First-principles data

In experiments on Ir3Zr (Pm-3m), the volume is 15.33 Å³/atom (diffraction).
Q: What does DFT (r2SCAN) give for L12 Ir₃Zr [Pm3̄m, No. 221]?
A: The volume is 15.5 Å³ per atom.

Task: estimate the DFT (r2SCAN) result for monoclinic O₃SbY₃ [C2/m, No. 12] (for T = 300 K).
Answer: third-order force as a percentage of the second-order force for classical thermal displacements 16, 4ph percentage of the scattering rate of heat-carrying modes 14 and off-diagonal contribution to lattice thermal conductivity in percent 13

Q: What does hybrid DFT (HSE06) give for Ti on the In site neighboring Hf on the In site in bixbyite In₂O₃ (remark: shallow levels aren't counted)?
A: The only stable defect charge is 2 e.

Q: What does DFT (r2SCAN) give for hexagonal intermetallic InGa₄Sn [P6/mmm, No. 191]?
A: The hyperbolic bandwidth is 0.00 eV and the mean ε2 over 800–2500 nm (interband only, no Drude term) is 56.

Q: What does DFT (r2SCAN) give for Zr3Co [Cmcm]?
A: The real part of the dielectric constant at a wavelength of 633 nm is -0.75 and the imaginary part of the relative permittivity at 633 nm is 26.

Q: What does r2SCAN with HSE06 band edges give for a S vacancy defect in monoclinic La₅NO₂S₄ [C2/m, No. 12] (site multiplicity 4, Wyckoff letter i, coordinates 0.34, 0, 0.76) (remark: further charges may be stable)?
A: The emission FWHM at 300 K for hole capture in charge state +1 is 0.43 eV.

Q: What does r2SCAN+rVV10 with HSE06 band edges give for the R3̄m CuAlO₂(011̄2)/R3̄m RbErO₂(0001) interface (remark: 4f levels left out)?
A: The valence-band offset (CuAlO₂ minus RbErO₂) is -2.38 eV and the conduction-band offset (CuAlO₂ minus RbErO₂) is -3.97 eV.

Task: estimate the PET-OMat-S (machine-learned potential) result for tetragonal intermetallic Ti₄TaCo₅ [P4/mmm, No. 123].
Answer: compression modulus 159 GPa

Task: estimate the hybrid DFT (HSE06) result for orthorhombic intermetallic BaHg₂ [Imma, No. 74].
Answer: N(E) within ~0.4 eV of E_F 0.560 states/eV per atom

Q: What does DFT (r2SCAN) give for Li2Rh3B2 [Pbam]?
A: The CIELAB lightness L* is 75, the colour parameter a* is -2, the b* (CIELAB color) is 7 and the chroma (C*_ab) is 7.

Task: estimate the r2SCAN+rVV10 result for rhombohedral EuSn₂P₂ (europium tin phosphide) [R3̄m, No. 166].
Answer: reflectance at a wavelength of 450 nm 48 %, reflectance at a wavelength of 550 nm 43 %, reflectance at a wavelength of 633 nm 43 % and reflectance at a wavelength of 650 nm 43 %

Q: What does r2SCAN+rVV10 give for monoclinic Pb₂In₃PaSe₆ (lead indium protactinium selenide) [C2/m, No. 12]?
A: The 6s orbital population per Pb atom (occupied states) is 1.9, the centroid of the occupied Pb 6s PDOS (E_VBM = 0) is -7.45 eV, the 6p orbital population per Pb atom (occupied states) is 1.6, the 5s orbital population per In atom (occupied states) is 1.8, the centroid of the occupied In 5s PDOS (E_VBM = 0) is -3.04 eV and the 5p orbital population per In atom (occupied states) is 1.0.

Task: estimate the PET-OMAD-S (machine-learned potential) result for Cd2Zn4S5Te [P3].
Answer: Hill shear modulus 25.33 GPa, Young's modulus (Voigt–Reuss–Hill average) 67.22 GPa, second-order elastic constant C11 100.6 GPa, second-order elastic constant C12 50.92 GPa, second-order elastic constant C13 40.53 GPa and second-order elastic constant C33 118.0 GPa

In the lab, OsSe2 (Pa-3) shows a formation enthalpy of -28.7 kcal/mol (298 K).
Task: estimate the DFT (r2SCAN) result for cubic OsSe₂ (osmium selenide) [Pa3̄, No. 205].
Answer: formation energy per atom -0.27 eV atom⁻¹

Q: What does DFT (r2SCAN) give for Mg7SiN6 [Ibam] (at 600 K)?
A: The frequency at which the normalised accumulated lattice thermal conductivity reaches 50% is 92 cm⁻¹ and the frequency at which the normalised accumulated lattice thermal conductivity reaches 90% is 294 cm⁻¹.

Q: What does DFT (r2SCAN) give for trigonal intermetallic La₇YCo₃ [P3m1, No. 156]?
A: The magnetic moment at the Co site is 0.04 μB.

Task: estimate the DFT (r2SCAN) result for monoclinic Mg₂Cr₅C₃ (magnesium chromium carbide) [P2₁/m, No. 11].
Answer: largest atom-resolved magnetic moment 2.39 μB, magnetisation μ_0M 0.00 T and magnitude of the spin polarization at the Fermi level 0.00 %

Task: estimate the r2SCAN+rVV10 result for Rb3AlS3 [C2/m].
Answer: distance between the nearest aluminum and sulfur atoms 2.23 Å and distance between the nearest rubidium and sulfur atoms 3.19 Å

Q: What does DFT (r2SCAN) give for Nb2Cu2GeSi [P4mm]?
A: The wavelength at the reflectance minimum is 520 nm and the dip reflectivity R_dip is 47 %.

Q: What does r2SCAN+U+rVV10 give for tetragonal Fr₂VCl₆ (francium vanadium chloride) [I4/mmm, No. 139]?
A: The formation energy per atom is -1.80 eV atom⁻¹.

Task: estimate the DFT (r2SCAN) result for rhombohedral intermetallic RhPd₂Ag [R3̄m, No. 166].
Answer: average Rh Bader charge 0.08 e, average Pd Bader charge -0.08 e and average Ag Bader charge 0.09 e

Task: estimate the DFT (r2SCAN) result for tetragonal Ag₅BiF₈ (silver bismuth fluoride) [I4̄m2, No. 119].
Answer: calculated smallest direct gap including spin–orbit coupling (SOC) 2.12 eV

Task: estimate the DFT (r2SCAN) result for monoclinic AuOSeY [P2₁, No. 4].
Answer: calculated lowest direct bandgap 2.24 eV and bandgap calculated with spin–orbit coupling (SOC) 2.05 eV

Q: What does PBEsol+DMFT at 600 K with a fixed double counting give for orthorhombic CoPdGe (cobalt palladium germanide) [Cmcm, No. 63] (double counting: fixed, kelvin: 600)?
A: The magnetic-ion character at the poorer band edge in DMFT, set to 0 if gapless or if a wide band determines the gap is 0.00 %.

In the lab, Cu2GeS2Se2Zn (alloy, I-4) shows a band gap of 1.69 eV (film, external quantum efficiency edge).
Q: What does hybrid DFT (HSE06) give for monoclinic Cu₂GeS₂Se₂Zn [C2, No. 5]?
A: The calculated lowest direct bandgap is 1.22 eV.

Q: What does DFT (r2SCAN) give for La6MgCo3 [Cmc21]?
A: The distance between the nearest lanthanum and cobalt atoms is 2.35 Å and the distance between the nearest magnesium and cobalt atoms is 2.76 Å.

Task: estimate the DFT (r2SCAN) result for tetragonal intermetallic La₂Pd₄AuZn₃ [P4̄m2, No. 115].
Answer: electric field gradient (EFG) V_zz at lanthanum nuclei 2.64 ×10²¹ V/m², EFG asymmetry (La) 0.48, magnitude of e²qQ/h at the La site 13.2 MHz and highest nuclear quadrupole resonance frequency of lanthanum 2.76 MHz

Q: What does hybrid DFT (HSE06) give for rhombohedral intermetallic MnCo₂Al₄ [R3̄m, No. 166] (remark: doubtful: it includes the strain energy of another functional's geometry)?
A: The formation energy per atom is -0.27 eV atom⁻¹.

Q: What does DFT (r2SCAN) give for Sc2Co3Ni [R-3m]?
A: The compression modulus is 141 GPa.

Q: What does r2SCAN + SOC give for monoclinic K₂Ag₄S₃ (potassium silver sulfide) [C2/m, No. 12] (remark: The undoped crystal's own electrons and holes change the coefficient by 10 μV/K or more up to 10¹⁹ per cm³ at 600 K and up to 10¹⁹ at 900 K, and the second set's often at heavier doping and lower temperature too. Those values hang on the gap, and on giving electrons and holes the same relaxation time. r2SCAN usually makes a gap too narrow. HSE06 gives these bands a gap of 0.88 eV)?
A: The intrinsic thermopower along the third most conductive direction at 300 K is -589 uV/K, the intrinsic thermopower along the third most conductive direction at 600 K is -378 uV/K and the intrinsic thermopower along the third most conductive direction at 900 K is -297 uV/K.

Q: What does DFT (r2SCAN) give for Mg on Si's site next to P on Si's site in β-Si3N4 [P63/m]?
A: The metastable (−/2−) double acceptor level above the valence band is 4.96 eV and the metastable (2−/3−) triple acceptor level above the valence band is 3.61 eV.

Task: estimate the r2SCAN + SOC result for CrTiF6 [I4/mmm].
Answer: orbital contribution to the Cr magnetic moment with spins oriented along the c axis -0.038 μB, orbital contribution to the Ti magnetic moment with spins oriented along the c axis -0.001 μB, Cr orbital moment for magnetization along [110] -0.017 μB and Ti orbital moment for magnetization along [110] -0.003 μB